Magnesium has no positive electron affinity: its atomic anion is unbound. Tungsten has an electron affinity of 0.82 eV.